Computed values

Calculations on O$_4$SeSr [I4$_1$/a] (-2.25% equibiaxial strain in (001)) with vdW-DF-cx yield a cell volume per atom of 13.8 Å³/atom. As measured, unstrained O4SeSr (P21/c) has a volume of 14.52 Å³/atom (diffraction).
With r2SCAN, we obtain for B$_2$FeNi$_2$Pd [Fmm2] (remark: not the ground state) a cell volume per atom of 9.6 Å³/atom.
With r2SCAN+U, we obtain for Ho2Mn2O7 [Imm2] a cell volume per atom of 11.0 Å³/atom.
With r2SCAN, we obtain for monoclinic CNa$_2$O$_3$ a cell volume per atom of 11.2 Å³/atom. Experimentally, it has a volume of 11.56 Å³/atom (295 K, diffraction).